Computed values

beta-Y2NCl3 in C2/m by AM05 -> computed energy band gap 2.01 eV
YCrB4 (yttrium chromium boride) in Pbam by HSE06 -> computed energy band gap 0.00 eV; vs lab value: band gap = 0.17 eV